DFT results

monoclinic Ir2Pb5 (C2/c, No. 15) by r2SCAN -> average volume per atom 24.6 Å³/atom
monoclinic Cs6B2SO5 (Pm, No. 6) by PBEsol -> average volume per atom 32.3 Å³/atom
chalcopyrite ZnSiP2 (I-42d, No. 122) by r2SCAN -> average volume per atom 18.9 Å³/atom
orthorhombic V2O5 (Fdd2, No. 43) by r2SCAN -> average volume per atom 20.0 Å³/atom; vs measured: V2O5 (Pmmn): volume 12.65 Å³/atom (diffraction)